Computed values

FeB-type TiSi, +1% biaxial strain in the (001) plane, other dimensions held; PBEsol+DMFT; electronic heat capacity coefficient γ 1.312 mJ/(mol K²)
AuPtHf6 (space group No. 200); r²SCAN; energy above hull 64 meV/atom; cohesive energy 6.34 eV/atom; states at Fermi level 0.94 per eV per atom; unenhanced Sommerfeld coefficient 17.68 mJ/(mol K²); density 15.35 g/cm³; formation energy with spin-orbit coupling -0.445 eV/atom
Ti2RhSr3O9 (space group No. 123); r²SCAN; energy above hull 20 meV/atom; cohesive energy 5.96 eV/atom; states at Fermi level 0.14 per eV per atom; unenhanced Sommerfeld coefficient 4.8 mJ/(mol K²); density 5.59 g/cm³
AlNiCoNb (space group No. 129); PBEsol+DMFT; electronic heat capacity coefficient γ 25.400 mJ/(mol K²)
MgGa2 (space group P63/mmc); r²SCAN; energy above hull 0.0 meV/atom; cohesive energy 2.61 eV/atom; states at Fermi level 0.23 per eV per atom; unenhanced Sommerfeld coefficient 1.65 mJ/(mol K²); density 4.94 g/cm³
Ti5MgO11 (space group No. 36); r2SCAN, harmonic; vibrational entropy at 298 K by r2SCAN 298 J/(mol K); highest phonon at Γ without the LO shift by r2SCAN 956 cm⁻¹; most imaginary phonon (negative, or 0 if there is none) by r2SCAN 0 cm⁻¹; lowest optical phonon at Γ (negative if imaginary) by r2SCAN 53 cm⁻¹; mean phonon frequency by r2SCAN 388 cm⁻¹; zero-point energy by r2SCAN 72.1 meV per atom
Ba3SiS5 (space group No. 140); r2SCAN+rVV10; isochoric heat capacity (50 K) 79.2 J/(mol K); isochoric heat capacity (100 K) 140.4 J/(mol K); isochoric heat capacity (200 K) 186.3 J/(mol K); isochoric heat capacity (298 K) 203.4 J/(mol K); isochoric heat capacity (600 K) 218.7 J/(mol K); isochoric heat capacity (1000 K) 222.3 J/(mol K)
Al6Sr4O12Te sodalite; r²SCAN; vibrational entropy (50 K) 55 J/(mol K); vibrational entropy (100 K) 156 J/(mol K); vibrational entropy (200 K) 340 J/(mol K); vibrational entropy (298 K) 490 J/(mol K); vibrational entropy (600 K) 819 J/(mol K); vibrational entropy (1000 K) 1092 J/(mol K)
ZnMnTeSe (space group R3m); r2SCAN+rVV10; vibrational entropy (50 K) 26.0 J/(mol K); vibrational entropy (100 K) 64.0 J/(mol K); vibrational entropy (200 K) 120.4 J/(mol K); vibrational entropy (298 K) 157.6 J/(mol K); vibrational entropy (600 K) 225.6 J/(mol K); vibrational entropy (1000 K) 276.4 J/(mol K)
Zr2PdAs2 (space group P63/mmc); r²SCAN; energy above hull 78 meV/atom; cohesive energy 5.32 eV/atom; states at Fermi level 0.15 per eV per atom; unenhanced Sommerfeld coefficient 1.75 mJ/(mol K²); density 7.71 g/cm³
amorphous silicon aluminum oxynitride (Si0.76Al0.24O1.414N0.31); r2SCAN+rVV10 (remark: a learned potential made the glass); vibrational entropy at 300 K 1.58 k_B per atom; zero-point energy 103 meV/atom
Al3NiCo2 (space group No. 123); PBEsol+DMFT; electronic heat capacity coefficient γ 12.162 mJ/(mol K²)
amorphous Ge26Se52S22; r2SCAN+rVV10 (remark: a learned potential made the glass); vibrational entropy at 300 K 4.51 k_B per atom; zero-point energy 32.7 meV/atom
Zn2SiO4 (space group I-42d); PBEsol, quasi-harmonic to first order, at constant pressure, with the electrons' part, if any; heat capacity at constant pressure at 300 K by PBEsol 125.3 J/(mol K) [experiment: Zn2SiO4 (R-3): heat capacity = 123.3 J/(mol K) (298.15 K, evaluated compilation)]
Zn2Mg5 (space group No. 15); r²SCAN; energy above hull 37 meV/atom; cohesive energy 1.68 eV/atom; states at Fermi level 0.37 per eV per atom; unenhanced Sommerfeld coefficient 6.09 mJ/(mol K²); density 2.96 g/cm³
VAlO3 (space group No. 11); r2SCAN+U; isochoric heat capacity (50 K) 4.5 J/(mol K); isochoric heat capacity (100 K) 21.5 J/(mol K); isochoric heat capacity (200 K) 60.0 J/(mol K); isochoric heat capacity (298 K) 84.5 J/(mol K); isochoric heat capacity (600 K) 111.5 J/(mol K); isochoric heat capacity (1000 K) 119.5 J/(mol K)
Mn4PAs3 (space group Pm), +3.6% uniaxial strain along [001], other dimensions held; PBEsol+DMFT; electronic heat capacity coefficient γ 81.92 mJ/(mol K²)
Pd8GeTe2 (space group No. 161); r2SCAN, harmonic, at constant volume; harmonic heat capacity at 298 K by r2SCAN 266 J/(mol K)
Ni5Pr (space group No. 191); PBEsol+DMFT; electronic heat capacity coefficient γ 34.218 mJ/(mol K²) [experiment: Sommerfeld coefficient = 40.02 mJ/(mol K²) (hexagonal)]
Al3RuSc2 (space group No. 194); r²SCAN; vibrational entropy (50 K) 7.8 J/(mol K); vibrational entropy (100 K) 39.6 J/(mol K); vibrational entropy (200 K) 106.8 J/(mol K); vibrational entropy (298 K) 157.2 J/(mol K); vibrational entropy (600 K) 256.2 J/(mol K); vibrational entropy (1000 K) 331.2 J/(mol K)
Nb2Zr (space group No. 194); r²SCAN; energy above hull 26 meV/atom; cohesive energy 6.16 eV/atom; states at Fermi level 1.36 per eV per atom; unenhanced Sommerfeld coefficient 9.63 mJ/(mol K²); density 7.65 g/cm³
Ga2CuLa (space group No. 63); r²SCAN; energy above hull 109 meV/atom; cohesive energy 3.88 eV/atom; states at Fermi level 0.31 per eV per atom; unenhanced Sommerfeld coefficient 2.96 mJ/(mol K²); density 7.23 g/cm³
a-In0.35Sn0.35Ge0.3Ox; r2SCAN+rVV10 (remark: a learned potential made the glass); vibrational entropy at 300 K 2.42 k_B per atom; zero-point energy 69.6 meV/atom
MgZnSi2As4 (space group I-4); r²SCAN; isochoric heat capacity (50 K) 47.2 J/(mol K); isochoric heat capacity (100 K) 101.6 J/(mol K); isochoric heat capacity (200 K) 157.6 J/(mol K); isochoric heat capacity (298 K) 177.6 J/(mol K); isochoric heat capacity (600 K) 193.6 J/(mol K); isochoric heat capacity (1000 K) 197.6 J/(mol K)